Simulation summary

tetragonal ScFe4Ga4Al4 in No. 139 was studied in DFT (r2SCAN) (remark: metallic, and in good metals electrons carry most of the heat), where its electronic thermal conductivity at 300 K from the Wiedemann–Franz law (PBEsol) equals 32 W/(m·K), its ratio of bulk to shear moduli (K/G) equals 1.33, its speed of sound (longitudinal) equals 6.01 km s⁻¹, its shear wave velocity equals 3.68 km s⁻¹, its v_m equals 4.06 km s⁻¹, its Debye temperature (Θ_D) equals 499 K and its minimum lattice thermal conductivity equals 1.3 W/(m·K).
CeMg2Si2-type BaPd2As2 was studied in DFT (r2SCAN) (remark: metallic, and in good metals electrons carry most of the heat), where its electronic contribution to the thermal conductivity at 300 K (Wiedemann–Franz law) equals 27 W/(m·K), its ratio of bulk to shear moduli (K/G) equals 2.15, its speed of sound (longitudinal) equals 3.70 km s⁻¹, its shear wave velocity equals 1.98 km s⁻¹, its v_m equals 2.21 km s⁻¹, its Debye temperature (Θ_D) equals 234 K and its minimum lattice thermal conductivity equals 0.54 W/(m·K). When it is measured, the Debye temperature is 248 K (CeMg2Si2-type, primitive tetragonal, single crystal, calorimetric, low-temperature heat capacity).
hexagonal YCuAl in No. 189 was studied in DFT (r2SCAN) (remark: metallic, and in good metals electrons carry most of the heat), where its electronic contribution to the thermal conductivity at 300 K (Wiedemann–Franz law) equals 23 W/(m·K), its ratio of bulk to shear moduli (K/G) equals 1.87, its speed of sound (longitudinal) equals 5.37 km s⁻¹, its shear wave velocity equals 3.00 km s⁻¹, its v_m equals 3.34 km s⁻¹, its Debye temperature (Θ_D) equals 372 K and its minimum lattice thermal conductivity equals 0.89 W/(m·K).
Within DFT (r2SCAN), tetragonal NaGa4 in No. 139 (remark: metallic, and in good metals electrons carry most of the heat) is found to have an electronic contribution to the thermal conductivity at 300 K (Wiedemann–Franz law) of 54 W/(m·K), a ratio of bulk to shear moduli (K/G) of 1.98, a speed of sound (longitudinal) of 4.11 km s⁻¹, a shear wave velocity of 2.26 km s⁻¹, a v_m of 2.52 km s⁻¹, a Debye temperature (Θ_D) of 278 K and a minimum lattice thermal conductivity of 0.66 W/(m·K).